Simulation summary

r2SCAN+rVV10, harmonic gives Sc₄SbTe₃ (space group I4/mmm, No. 139) a maximum phonon frequency (r2SCAN) of 226 1/cm, a r2SCAN vibrational entropy at 298 K of 309.6 J/(mol K), a largest imaginary phonon frequency (r2SCAN, given as negative, 0 if none) of 0 1/cm, an RMS displacement of Te along one axis at 0 K (r2SCAN) of 0.0384 Å, a r2SCAN Te-projected mean phonon frequency ⟨ω⟩ of 111 1/cm and a ⟨F⟩_Te (r²SCAN) of 112 N/m.

As measured, AgI (P63mc) has a heat capacity of 54.4 J/(mol K) (298.15 K, evaluated compilation). As measured, AgI (hexagonal, P63mc) has a standard entropy of 115 J/(mol K) (298 K). As measured, AgI (phase not stated) has a linear thermal expansion coefficient of -2.5 10⁻⁶/K. PBEsol gives AgI (space group Fm3̄m, No. 225) a coefficient of linear expansion at 300 K averaged over the three principal axes of 31.06 ppm/°C, a Grüneisen constant γ at 300 K of 2.867, a constant-pressure heat capacity at 300 K of 53.36 J/(mol K) and a 298.15 K entropy of 110.26 J/(mol K).

r2SCAN+rVV10, harmonic, at constant volume predicts that Sc3MgAu4 (space group R-3m) has a harmonic heat capacity at 298 K by r2SCAN of 191.2 J/(mol K).

r2SCAN predicts that Y₈NiSe₃S₄ (space group R3̄m, No. 166) has an E_above_hull of 23 meV per atom, a cohesion energy of 5.51 eV atom⁻¹, a D(EF) of 0.33 per eV per atom, a band-structure Sommerfeld coefficient γ_band of 12.3 mJ/(mol K²) and a D_calc of 5.23 g cm⁻³.